First-principles data

Task: estimate the r2SCAN meta-GGA result for Bi$_5$SbWO$_{12}$ (space group P1) (under biaxial strain of +3% in the (010) plane) (remark: doubtful: two programs disagree under PBEsol).
Answer: longest distance from Bi to its first shell of neighbours 3.061 Å

Q: What does r2SCAN meta-GGA give for Sc6Sn2As (space group P-62m)?
A: The log moment slope with log volume is 2.16 and the hydrostatic bulk modulus is 76.7 GPa.

Task: estimate the r2SCAN meta-GGA result for the (112) surface of ZrOsB (space group I41md) (remark: perhaps lowered by a distortion).
Answer: surface energy 1.6 J/m²

Q: What does r2SCAN meta-GGA give for scandium rhodium silicide (ScRh$_2$Si$_2$) (space group I4/mmm)?
A: The interband ε2 (3 eV) is 11 and the interband ε2 (5 eV) is 7.9.

Q: What does HSE06 + SOC give for n-type carriers in dicesium disulfide (space group Immm)?
A: The highest power factor over relaxation time (300 K) is 6.5 ×10¹⁰ W/(m K² s), the highest power factor over relaxation time (600 K) is 17 ×10¹⁰ W/(m K² s) and the highest power factor over relaxation time (900 K) is 28 ×10¹⁰ W/(m K² s).

Q: What does r2SCAN with HSE06 band edges give for a N$_{i}$ center in carbon (space group Fd$\bar{3}$m)?
A: The zero phonon line (hole capture at charge -1) is 4.06 eV, the relaxation energy (hole capture at charge -1) is 0.08 eV, the mean phonon energy (hole capture at charge -1) is 120 meV, the lower bound on the Huang Rhys factor (hole capture at charge -1) is 0.7, the classical barrier to nonradiative capture (hole capture at charge -1) is 47.04 eV and the emission peak if radiative (hole capture at charge -1) is 3.98 eV.

Q: What does r2SCAN+rVV10 give for a Ti$_{Fe}$ center in Cs$_4$KLiFe$_2$F$_{12}$ (space group R$\bar{3}$m) (1 of 4 replaced) (remark: doubtful: the moment doesn't fit the electron count, so bands are partly filled on this k-mesh)?
A: The net spin moment of the cell is 14.96 μB and the largest spin moment on one atom is 4.115 μB.

Task: estimate the DFT (PBEsol) result for cesium titanium telluride (CsTiTe$_2$) (space group C2/c).
Answer: largest spin moment on one atom 0.878 μB

Task: estimate the r2SCAN meta-GGA result for yttrium hafnium nitride (Y$_2$Hf$_2$N$_3$) (space group R$\bar{3}$m).
Answer: bulk modulus 180 GPa

Q: What does r2SCAN+rVV10 give for cubic LiI (100)/monoclinic ZrSe$_3$ (001)?
A: The work of separation is 0.22 J/m², the shortest distance across is 3.73 Å and the interface dipole is -0.05 eV.

Q: What does r2SCAN meta-GGA give for the (001) facet of BeSiAsP (space group Cc) (outermost layer a half-occupied layer of AsP, subsurface BeSi)?
A: The mean surface energy is 1.39 J/m², the filled surface states above valence top is 0.18 eV, the empty surface states below conduction bottom is 0.68 eV and the mean tensile surface stress averaged over directions is 1.6 N/m.

Task: estimate the r2SCAN meta-GGA result for the (131) surface of Mg6Se5S (space group C2/m) (ending in Mg6Se5S over Mg6Se5S).
Answer: empty surface states below conduction bottom 0.12 eV and tensile surface stress averaged over directions 1.5 N/m

Q: What does r2SCAN+DMFT at 600 K with a fixed double counting give for niobium manganese beryllium silicide (Nb$_3$Mn$_3$BeSi$_2$) (space group P$\bar{6}$2m) (double counting: fixed, bands: r2scan, kelvin: 600)?
A: The magnetic ions' share of the states at the poorer edge of the gap by DMFT, taken as 0 if there is no gap or a wide band sets it is 0.00 %.

Q: What does DFT (PBEsol) give for PtNiCu3 (space group Imm2)?
A: The volume is 12 Å³ per atom.

Task: estimate the HISS result for yttrium indium gallium nitride (Y$_2$In$_2$GaN$_5$) (space group R$\bar{3}$m).
Answer: elastic Debye temperature 453.5 K

Q: What does DFT (PBEsol) give for MgAl$_2$GeN$_4$ (space group Pm)?
A: The hole mass (harmonic mean over directions) is 1.073 m_e, the shear modulus (Hill average) is 98.06 GPa, the Young's modulus (Hill average) is 248.0 GPa, the Poisson's ratio (Hill average) is 0.265 and the longitudinal speed of sound in a polycrystal is 8.903 km/s.

Q: What does r2SCAN+SOC give for the (110) facet of ordered Hf$_{0.8}$Zr$_{0.2}$C (space group I4/mmm) (4.6 Å thick film)?
A: The density of states within about 0.2 eV of the Fermi level is 0.116 states/eV per atom.

Task: estimate the r2SCAN meta-GGA result for magnesium palladium fluoride (MgPdF$_4$) (space group Cmmm).
Answer: electron mass (along c) 3.7 m_e, electron mass (along a) 8.6 m_e and electron mass (along b) 10 m_e

Task: estimate the r2SCAN+rVV10 result for C4H12Cl3N4O2Rh (space group P-1).
Answer: nearest neighbours (N–H) 1.03 Å, nearest neighbours (C–H) 1.09 Å, nearest neighbours (C–N) 1.28 Å, nearest neighbours (C–O) 1.34 Å, nearest neighbours (Rh–N) 2.01 Å and nearest neighbours (H–Cl) 2.13 Å

In experiments on BiSbO4 (C2/c), the static permittivity is 20.1 (powder, dielectric measurement at 1 MHz).
Q: What does RPBE give for kyawthuite (BiSbO4) (space group C2/c)?
A: The static dielectric constant is 20.

Task: estimate the HSE06 hybrid DFT result for the V$_{Mg}$-V$_{O}$ complex in periclase (magnesium oxide) (remark: shallow levels aren't counted).
Answer: highest stable charge 1 e and lowest stable charge -2 e

Q: What does PET-OMAD-S (machine-learned potential) give for Mg$_4$ZnAl intermetallic (space group I422)?
A: The volume is 20 Å³ per atom.

Task: estimate the r2SCAN+rVV10 result for Cs$_2$SeBr$_2$F$_4$ (space group I4/mmm).
Answer: nearest neighbours (Se–F) 1.94 Å, nearest neighbours (Se–Br) 2.61 Å and nearest neighbours (Cs–F) 3.35 Å

Task: estimate the r2SCAN meta-GGA result for SrLa$_{14}$Y intermetallic (space group P4/mmm).
Answer: states at the Fermi level 1.16 per eV per atom

Task: estimate the r2SCAN meta-GGA result for HfNiRhAu intermetallic (space group Pmmm).
Answer: unscreened plasma energy of free electrons 2.49 eV, least unscreened plasma energy over polarisations 2.31 eV, lowest plasmon 13.47 eV, sunlight absorbed by an opaque piece 43 %, daylight through a 10 nm film 11 % and width of hyperbolic range 0.00 eV

Q: What does r2SCAN meta-GGA give for MgVPt$_6$ intermetallic (space group P4/mmm)?
A: The elastic constant (C11) is 340 GPa, the elastic constant (C12) is 178 GPa, the elastic constant (C13) is 177 GPa, the elastic constant (C33) is 334 GPa, the elastic constant (C44) is 121 GPa and the elastic constant (C66) is 125 GPa.

Task: estimate the r2SCAN meta-GGA result for ScZr2NiCu2In3 (space group Amm2).
Answer: formation energy -0.4 eV per atom

Task: estimate the r2SCAN+rVV10 result for CsHIBr (space group Pm).
Answer: mean electron effective mass 0.50 electron masses

Task: estimate the r2SCAN+rVV10 result for C$_8$H$_6$EuNO$_8$ (space group P$\bar{1}$).
Answer: elastic constant (C45) 2.0 GPa, elastic constant (C46) 1.2 GPa and elastic constant (C56) 3.4 GPa

Task: estimate the HSE06 + SOC result for holes in CsLaCdTe3 (space group Cmcm).
Answer: highest power factor over relaxation time (with a coefficient of at least 100 microvolt per K, 300 K) 5.5 ×10¹⁰ W/(m K² s)

Task: estimate the HSE06 hybrid DFT result for samarium iridium silicide (SmIrSi$_3$) (space group I4mm).
Answer: undoped Seebeck coefficient (300 K) 4 μV/K, undoped Seebeck coefficient (600 K) 6 μV/K and undoped Seebeck coefficient (900 K) 7 μV/K

Q: What does anisotropic Eliashberg theory in PBEsol give for scandium beryllium boride (ScBeB$_2$) (space group Cmcm)?
A: The superconducting temperature by anisotropic Eliashberg theory is 0.0 K.